DFT results

According to r²SCAN+U, BaY2CoO5 (barium yttrium cobalt oxide) (No. 62) has a linear pressure coefficient of Eg of -21.2 meV/GPa, a calculated ∂Eg/∂(ln V) of 2.90 eV, a calculated logarithmic volume derivative of the minimum direct bandgap of 3.00 eV, a fractional change in magnetic moment per fractional change in volume of 0.02 and a bulk modulus of 136 GPa.
At the r²SCAN level, Ag3(SeO4)F (P-43m) shows a linear pressure coefficient of Eg of -26.8 meV/GPa, a calculated ∂Eg/∂(ln V) of 1.92 eV, a calculated logarithmic volume derivative of the minimum direct bandgap of 1.22 eV and a bulk modulus of 71.5 GPa.
According to r²SCAN+rVV10, K2SeBr6 (No. 128) has a linear pressure coefficient of Eg of -99.6 meV/GPa, a calculated ∂Eg/∂(ln V) of 1.81 eV, a calculated logarithmic volume derivative of the minimum direct bandgap of 0.87 eV and a bulk modulus of 18.1 GPa. When K2SeBr6 (Fm-3m) is measured, the bulk modulus is 16.7 GPa (Brillouin scattering / ultrasonics).
According to r²SCAN+rVV10, PdH6C4O4 (No. 11) has a linear pressure coefficient of Eg of -113 meV/GPa, a calculated ∂Eg/∂(ln V) of 1.10 eV, a calculated logarithmic volume derivative of the minimum direct bandgap of 1.16 eV and a bulk modulus of 9.8 GPa.
According to r²SCAN, Ca2GeS4 (No. 40) has a linear pressure coefficient of Eg of -15.9 meV/GPa, a calculated ∂Eg/∂(ln V) of 0.63 eV, a calculated logarithmic volume derivative of the minimum direct bandgap of 0.63 eV and a bulk modulus of 39.9 GPa.
At the r²SCAN level, Rb3SiF7 (No. 127) shows a linear pressure coefficient of Eg of 160 meV/GPa, a calculated ∂Eg/∂(ln V) of -5.04 eV, a calculated logarithmic volume derivative of the minimum direct bandgap of -5.04 eV and a bulk modulus of 31.4 GPa.
According to r²SCAN+rVV10, BaGeF4 (P4/nmm) has a linear pressure coefficient of Eg of -58.3 meV/GPa, a calculated ∂Eg/∂(ln V) of 2.19 eV, a calculated logarithmic volume derivative of the minimum direct bandgap of 2.19 eV and a bulk modulus of 37.5 GPa.
At the r²SCAN+rVV10 level, Ba5PbP2 (barium lead phosphide) (No. 140) shows a linear pressure coefficient of Eg of -61.8 meV/GPa, a calculated ∂Eg/∂(ln V) of 1.65 eV, a calculated logarithmic volume derivative of the minimum direct bandgap of 1.65 eV and a bulk modulus of 26.7 GPa.